Computed values

Compound	Space group	System	Functional	Remark	Result	observed
rhombohedral Sb2Te2Se(0001) grown on trigonal Ac2O3(0001)	-	-	r2SCAN+rVV10 with HSE06 band edges	-	valence offset (film less substrate) 1.22 eV; conduction offset (film less substrate) -3.45 eV	-
melt-quenched amorphous SiCaON (28.9 at.% Si, 14.9 at.% Ca, 23 at.% O and 33.1 at.% N)	-	-	r2SCAN+rVV10	a learned potential made the glass	harmonic heat capacity (500 K) 0.905 J/(g K); harmonic heat capacity (600 K) 0.957 J/(g K)	-
MgHfNbC	P2/m	superlattice with 1/1 periodicity	PBEsol	-	volume 16.6 Å³ per atom	-
L12 Cu3Au	-	-	optB86b-vdW	-	bulk modulus 153 GPa	bulk modulus = 152 GPa
PdPtAg2	P63/mmc	-	r2SCAN	-	formation energy -0.07 eV per atom	-
CaMn2O4 marokite	-	-	r2SCAN+U	-	volume 10.9 Å³ per atom	volume = 10.91 Å³/atom (300 K, diffraction)
Mn3(PO4)2	P-1	-	r2SCAN+U	-	electrons per atom (filled shells, Mn 3d) 5.2; band centre from the valence band top (filled shells, Mn 3d) -2.38 eV; electrons per atom (filled shells, P 3p) 1.0; band centre from the valence band top (filled shells, P 3p) -6.29 eV; electrons per atom (filled shells, O 2p) 5.1; band centre from the valence band top (filled shells, O 2p) -4.06 eV	-
La2Rh2Au	P4/mbm	-	r2SCAN	-	resistivity times mean free path along worst axis 18.8 ×10⁻¹⁶ Ω m²	-
rhombohedral RbLuS2(10-14)/rhombohedral BaTiF6(01-12) interface	-	-	r2SCAN+rVV10	-	work of separation 0.69 J/m²; shortest distance across 2.10 Å; interface dipole -0.19 eV	-
La3ScO6	R-3	at 600 K	r2SCAN	-	cubic forces at classical thermal displacements percent of harmonic 20; four phonon percent of heat carrying phonons scattering 6; tunnelling percent of conductivity 21	-
CuHg2GaS4	I-4	-	PET-OMat-S (machine-learned potential)	-	lowest optical phonon at the zone centre (negative if imaginary) 39.36 cm⁻¹; mean lattice thermal conductivity at 300 K 1.275 W/(m K); lattice thermal conductivity across the c axis at 300 K 1.320 W/(m K); lattice thermal conductivity along the c axis at 300 K 1.186 W/(m K); mean lattice thermal conductivity at 300 K with a single isotope of each element 1.279 W/(m K)	-
BaV3O8	P2_1/m	-	r2SCAN+U, from the elastic constants	-	longitudinal sound speed of a polycrystal 5.21 km/s; shear sound speed of a polycrystal 2.77 km/s; Debye temperature from the elastic constants 376 K	-
Rb6Ti2O7	P21/c	-	r2SCAN	-	energy above hull 0.0 meV/atom; cohesive energy 4.64 eV/atom; density 3.75 g/cm³	-
MnRh2Sb	I4/mmm	-	LDA	-	magnetic moment 1.01 μB per atom	-
La2Ir4CuAs3	P-4m2	-	r2SCAN	-	electrons per atom (filled shells, Cu 3d) 9.7; band centre from the Fermi level (filled shells, Cu 3d) -3.11 eV; electrons per atom (filled shells, As 4s) 1.5; band centre from the Fermi level (filled shells, As 4s) -12.48 eV; electrons per atom (filled shells, As 4p) 3.5; band centre from the Fermi level (filled shells, As 4p) -5.04 eV	-
GeS	P21/m	Ge on S's site, in the growth that favours it most	r2SCAN+rVV10 with HSE06 band edges	further charges may be stable; The perfect crystal gains by a distortion that a defect or a carrier set off in another calculation, so it is probably unstable at 0 K, and these numbers are for the undistorted form	formation energy with Fermi level in mid gap 1.30 eV	-
GdHoO2Se	P3m1	-	r2SCAN	-	net moment without the 4f moments of Ho 0.00 μB per formula unit	-
Si0.5625Ge0.4375/Si0.3125Ge0.6875 heterojunction, strained to Ge (001)	-	-	HSE06 + SOC	-	electron barrier from the first layer into the second 0.243 eV; hole barrier from the first layer into the second -0.129 eV; calculated first layer's gap 0.640 eV; calculated second layer's gap 0.753 eV	-
RbCaMnCl5	C2/c	-	r2SCAN+U+rVV10	-	effective density of valence states at 300 K 4.9e+19 per cm³; distance to the next valence band of its spin 0.07 eV; distance to the valence top of the other spin 0.73 eV	-
Mg2NiGa8	Cmmm	Al at the Ga position (Al_{Ga}) (site 2 of 3), sublattice concentration 1/24	r2SCAN	-	lattice constant a 5.853 Å; lattice constant b 5.852 Å; lattice constant c 10.75 Å; mean distance from the doped site to its 12 nearest neighbours 2.889 Å; change in volume per atom -0.232 %	-
Li5AuO4	C2/m	-	r2SCAN	-	mean Bader basin volume (Li) 3.0 Å³; mean Bader basin volume (Au) 22.1 Å³; mean Bader basin volume (O) 16.0 Å³	-
amorphous B68H32 at 1.469 g/cm³	-	-	r2SCAN+rVV10	a learned potential made the glass; this method failed its lab check; its conductivities tend to be low	Allen-Feldman thermal conductivity at 300 K 0.488 W/(m K); thermal diffusivity at 300 K 0.247 mm²/s	-
ordered In0.4Sc0.4Al0.2N	R3m	in the Y2Sc2AlN5 lattice	PET-OMat-S (machine-learned potential)	-	lowest optical phonon at the zone centre (negative if imaginary) 75.40 cm⁻¹	-
Mg3MnSe4	Pmn2_1	-	r2SCAN+rVV10	-	magnetic moment 0.00 μB per atom	-